Crystal  Symmetry  Case  Functional  Remark  Result  observed
BaPtSi₃  I4mm  -  r2SCAN  -  density 7.01 g/cm³; formation energy ΔEcp relative to the most competing phases 14 meV per atom; energy of cohesion 4.99 eV per atom; Fermi-level density of states 0.33 per eV per atom  -
Rb₂NaScF₆  Fm3̄m  -  HSE06  -  calculated electronic band gap 9.53 eV  -
PbPdF₆  R3̄  -  r2SCAN  -  density 5.98 g/cm³; energy of cohesion 3.36 eV per atom  -
MgAu2In  Fm-3m  -  PBE  -  atomic volume 19.3 Å³ per atom  -
Li2MgTeBr2  Cmc21  -  r²SCAN+rVV10  -  atomic volume 27.9 Å³ per atom  -
3R-tungsten disulfide  -  isolated sheet, 5 layers  PET-MAD-S 1.6+D3(BJ) (machine-learned potential)  -  cleavage energy Ecl 0.54 J/m²  -
CuInSe2, doped with 10^18 cm⁻³ Zn, grown at 950 °C with anion share 0.8 and copper share 0.8  -  -  VASP (PBEsol)  -  log10 of the hole concentration in cm⁻³ 20.78; acceptor depth 0.0386 eV; supersaturation (μ − μ_sat) -0.863 eV  -
TmNiPdSn  F4̄3m  -  a learned potential, on a structure that the potential relaxed and DFT didn't  -  V_MLIP (MLIP-relaxed geometry, not DFT-relaxed) 17.34 Å³ per atom; MLFF formation energy E_form of the MLFF-optimised structure without DFT re-optimisation -0.747 eV per atom; energy relative to competing phases from a machine-learning potential, on a geometry optimized with the potential but not with DFT 44 meV per atom  -
Al₃B₄N  Cm  -  r2SCAN  -  density 3.00 g/cm³; energy of cohesion 5.40 eV per atom; Fermi-level density of states 0.09 per eV per atom  -
calcium selenide  P6₃/mmc  -  LDA  -  electron band mass 0.53 m_0  -
VFeB₃  Cmcm  -  r2SCAN  -  G 222 GPa; Young's modulus of elasticity 525 GPa  -
PdPtSBr₂  Cm  -  r²SCAN+rVV10  -  density 7.17 g/cm³; formation energy ΔEcp relative to the most competing phases 31 meV per atom; energy of cohesion 3.74 eV per atom  -
K4HfTe3Cl2  C2/m  -  derived from perturbation theory for the dielectric response (r²SCAN)  -  greatest of the three principal refractive indices 2.36; largest principal Born effective charge of Hf 6.31 e  -
rhombohedral Bi2Te3  R-3m  -  optB86b-vdW  -  atomic volume 35.0 Å³ per atom  volume 33.87 Å³/atom (diffraction)
LiCaP  P6₃/mmc  -  r2SCAN  -  ε∞ (r2SCAN) 7.45  -
NbWAlC  P6₃mc  -  PBEsol  -  lowest zone-center optical phonon frequency (negative if imaginary) 68.65 cm^-1; ab-plane electron-phonon resistivity at 300 K 12.94 μΩ cm; ρph(300 K) along c 41.38 μΩ cm; electron-phonon coupling constant λ 0.368; electron mean free path at 300 K 7.896 nm  -
Sr₂As₂O₂Se₃  C2/c  -  r2SCAN  -  total magnetic moment per atom 0.00 μB per atom  -
cubic Laves phase SrPt₂  -  -  PBE  -  mean density of states in a window of roughly ±0.2 eV centred on EF 0.673 states/eV per atom  -
CmPt  Pnma  -  r2SCAN  -  E_f -1.23 eV per atom  -
Y₃Mn₃Ga₂Al  P6̄2m  -  r2SCAN  -  E_f -0.47 eV per atom  -
magnesium diboride  P6/mmm  on the lattice of YB2  PET-MAD-S 1.6 (machine-learned potential)  without LO-TO splitting  maximum zone-center phonon frequency (no LO-TO splitting) 604 cm^-1  -
MgB₂S₄  I4̄  -  r2SCAN  -  static dielectric constant 8.4  -
NaN3  R-3m  +3% uniaxial strain along [0001]  PET-OMAD-S (machine-learned potential)  -  atomic volume 14.7 Å³ per atom  -
NiPdF₄  I4₁md  -  r²SCAN+U fit to orders  -  θCW (fit to energies of magnetic configurations) -214 K; mean-field Néel temperature T_N from energy mapping 167 K  -